First-principles data

the Bethe-Salpeter equation (on r2SCAN's bands) gives trigonal Lu3SCl7 (No. 156) a total oscillator strength of the first bright exciton of 0.67 per nm³, a height of the lowest singlet exciton above the lowest triplet of 173.0 meV, a best-polarised oscillator strength of the first bright exciton of 1.0 per nm³, a binding energy of the lowest singlet exciton by the Bethe-Salpeter equation of 1.328 eV and a height of the first bright exciton above the lowest singlet of 474 meV.
DFT-HSE06 predicts that hexagonal NiMnS2 (No. 186) has a computed band gap of 1.8 eV.
Measurements on unstrained AlN (P63mc) find a thermal conductivity of 180 W/(m K) (ceramic, sintered). Measurements on unstrained AlN (wurtzite, P63mc) find a thermal conductivity of 2.5 W/(cm K) (single crystal, 300 K) and a thermal conductivity of 2.85 W/(cm K) (300 K, highest measured value). DFT-PBEsol predicts that wurtzite AlN (P63mc) (-1.2% biaxial strain in the (0001) plane) has a lowest optical phonon at the zone centre (negative if imaginary) of 228.2 cm⁻¹, a mean lattice thermal conductivity at 300 K of 336.2 W/(m K), a lattice thermal conductivity across the c axis at 300 K of 348.5 W/(m K), a lattice thermal conductivity along the c axis at 300 K of 311.8 W/(m K) and a mean lattice thermal conductivity at 300 K with a single isotope of each element of 336.7 W/(m K).
DFT-r2SCAN gives orthorhombic NpMnB4 (No. 65) a formation energy of -0.6 eV/atom.
DFT-PBEsol predicts that trigonal ordered Mg0.5Zn0.5O (No. 156) (-0.75% (0001) biaxial strain) has a transverse speed of sound in a polycrystal of 3.136 km/s and an elastic Debye temperature of 462.3 K.
DFT-r2SCAN gives KNbMoO6 (Cc) a volume of 16 Å³/atom.
DFT-r2SCAN predicts that OsRh2Ir2 (I4/mmm) has a formation energy of 0.0 eV/atom.
r2SCAN+U fit to orders, Monte Carlo gives orthorhombic TlFeO2 (No. 46) (transition: Néel) a Néel temperature by the fit to orders of 746 K.
DFT-r2SCAN gives cubic RbBH4 (F-43m) a volume of 14 Å³/atom.
DFT-r2SCAN predicts that orthorhombic Na2CaCuF7 (No. 65) has a formation energy of -2.9 eV/atom.
r2SCAN+rVV10 gives orthorhombic RbSbO3 (No. 65) a density of 6.24 g/cm³, an energy above competing phases of 69 meV/atom and a cohesive energy of 4.17 eV/atom.
DFT-PBEsol gives monoclinic ordered K1.5Na1.5Cu3As2 (No. 8) (-0.75% (001) biaxial strain) a hole mass (harmonic mean over directions) of 0.490 m_e, an energy relative to the unstrained cell of 0.343 meV/atom and a mean in-plane stress, positive in tension of -0.268 GPa.
isotropic Eliashberg theory in r2SCAN gives tetragonal Hg2Nb4O5 (No. 123) a superconducting temperature by isotropic Eliashberg theory in r2SCAN of 2.1 K.
DFT-r2SCAN predicts that trigonal RbSrBiO3 (No. 147) has a lattice thermal conductivity in its best direction at 300 K by the Boltzmann equation in r2SCAN of 1.06 W/(m K), a free path beyond which half of the heat is carried at 300 K by the Boltzmann equation in r2SCAN of 7.0 nm, a mean lattice thermal conductivity with one isotope of each element at 300 K by the Boltzmann equation in r2SCAN of 0.96 W/(m K) and a share of the heat-carrying phonons' scattering that is by four-phonon collisions at 300 K by the Boltzmann equation in r2SCAN of 19 %.
MACE-MPA-0 (machine-learned potential) gives orthorhombic ordered Zr0.25Ti0.75N (No. 65) a volume of 10 Å³/atom.
WC gives cubic palladium diantimonide (PdSb2) (No. 205) a density of states within about 0.4 eV of the Fermi level of 0.338 states/eV per atom.
DFT-PBEsol predicts that tetragonal Cu3AsS4 (No. 121) has a lowest optical phonon at the zone centre (negative if imaginary) of 77.30 cm⁻¹.
DFT-r2SCAN predicts that orthorhombic Ga3AsS3 (No. 38) has a volume of 22 Å³/atom.
DFT-PBEsol predicts that antifluorite dipotassium monosulfide (at a pressure of 3 GPa) (remark: without LO-TO splitting) has a highest zone-center phonon of 208 cm-1.
r2SCAN+rVV10 predicts that tetragonal CsCuMnTe2 (No. 119) has a density of 5.68 g/cm³, an energy above competing phases of -11 meV/atom and a cohesive energy of 3.43 eV/atom.
DFT-r2SCAN gives hexagonal ordered Hf0.5Ti0.5N (No. 187) (in the HfZrN2 lattice) a density of states within about 0.2 eV of the Fermi level of 0.315 states/eV per atom.
rev-vdW-DF2 predicts that trigonal Li5H3 (No. 164) has a volume of 11 Å³/atom.
DFT-PBE predicts that SrRu2GeB (F222) has a magnetic moment of 0.0 μB/atom.
r2SCAN, of the electrons alone predicts that RbSbTe2 (R-3m) has a birefringence of 1.362 and a refractive index of 3.391.
r2SCAN+U+rVV10 gives monoclinic Tl2V2HBr5 (No. 12) a density of 5.72 g/cm³ and an energy above competing phases of 35 meV/atom.
DFT-r2SCAN predicts that wurtzite boron monoarsenide (No. 186) has a formation energy of -0.1 eV/atom.
HSEsol gives tetragonal Ag2SnTe2 (No. 129) a density of 7.73 g/cm³ and an energy above competing phases of 17 meV/atom.
DFT-r2SCAN predicts that LiGdW2B6 (Pm) has a density of 8.98 g/cm³, a cohesive energy of 6.28 eV/atom and a states at Fermi level of 0.19 per eV per atom.
In the lab, unstrained V (Im-3m) shows a plasma energy of 5.16 eV (Drude fit by eye to infrared optical constants). DFT-PBE gives bcc vanadium metal (under biaxial strain of +1.5% in the (110) plane, other dimensions fixed) a density of states within about 0.2 eV of the Fermi level of 1.855 states/eV per atom, a mean Fermi velocity of 3.762 10⁵ m/s, a Drude plasma energy (mean over directions) of 7.828 eV, a resistivity times mean free path, ρλ (mean over directions) of 3.593 10⁻¹⁶ Ω m², an energy relative to the unstrained cell of 7.157 meV/atom and a mean in-plane stress, positive in tension of 5.458 GPa.
DFT-PBE gives rhombohedral ordered Ge1.5Si1.5N4 (No. 146) (under uniaxial strain of +1.5% in the [0001] direction, other dimensions fixed) (remark: doubtful) a hole mass (harmonic mean over directions) of 1.341 m_e and an energy relative to the unstrained cell of 3.079 meV/atom.
DFT-r2SCAN predicts that tetragonal GePdSi (No. 129) has a resistivity times mean free path, ρλ (along c) of 7.257 10⁻¹⁶ Ω m².
Experimentally, TiSi2 (Fddd) at ambient pressure has a resistivity of 16.1 μΩ cm. DFT-PBEsol predicts that C54-titanium disilicide (at a pressure of 6 GPa) has a resistivity at 300 K of 10 μΩ cm.